First-principles data

Task: estimate the r2SCAN+U result for La2MnPtO6 (space group P2_1/c).
Answer: site magnetic moment (max.) 4.06 μB, magnetization 0.00 T and ferromagnetic stabilization energy relative to the lowest competing magnetic order -27.3 meV per magnetic atom

Task: estimate the r2SCAN+U result for Zn2FeO3 (space group Cmc2_1).
Answer: formation enthalpy -1.59 eV/atom

Task: estimate the r2SCAN result for Sc2H3P3O9 (space group P6_3/m) ((0001)-plane biaxial strain: +0.75%).
Answer: calculated bandgap energy 5.31 eV

Task: estimate the PBE+D3(BJ) result for a nanosheet of PbSnBr6 (space group R3) (2 ML).
Answer: cleavage energy 0.19 J m⁻²

Task: estimate the r2SCAN result for L10 MnAl.
Answer: modulus of rigidity 83 GPa and E 193 GPa

Task: estimate the r2SCAN result for ceria (CeO2) (P = 10 GPa) (remark: doubtful).
Answer: effective mass of electrons 3.15 m_0

Q: What does PET-MAD, quasi-harmonic to first order (on a structure that the potential relaxed and DFT didn't) give for Th2PtGe2 (space group P-3m1)?
A: The average linear thermal expansion coefficient at 300 K (machine-learning potential) is 9.8 ×10⁻⁶ K⁻¹, the MLIP-predicted mean CLTE, 300 K to 1000 K is 10.0 ×10⁻⁶ K⁻¹, the linear thermal expansion coefficient along the a axis at 300 K from a machine-learning potential is 9.7 ×10⁻⁶ K⁻¹, the b-axis CTE at 300 K (ML potential) is 9.7 ×10⁻⁶ K⁻¹ and the thermal expansion coefficient along the c axis at 300 K from a machine-learned potential is 10.0 ×10⁻⁶ K⁻¹.

Q: What does rVV10 give for TaPtS2Se2 (space group C2/m)?
A: The DOS within ~0.2 eV of EF is 0.538 states/eV per atom.

Task: estimate the r2SCAN+rVV10 result for TlGeTe2 (space group C2/m).
Answer: mean atomic volume 34.6 Å3/atom

Q: What does HSE06 give for Ba2ThTiO6 (space group Fm-3m)?
A: The calculated bandgap energy is 4.43 eV.

In experiments on EuB2O4 (Pbcn), the volume is 12.34 Å³/atom (diffraction).
Task: estimate the r2SCAN result for EuB2O4 (space group Fdd2).
Answer: mean atomic volume 12.5 Å3/atom

Measurements on LiBH4 (Pnma) find a formation enthalpy of -184.7 kJ/mol, or -0.3191 eV/atom (powder, 298.15 K, calorimetry of hydrolysis in aqueous HCl).
Task: estimate the r2SCAN result for LiBH4 phase III.
Answer: formation enthalpy -0.35 eV/atom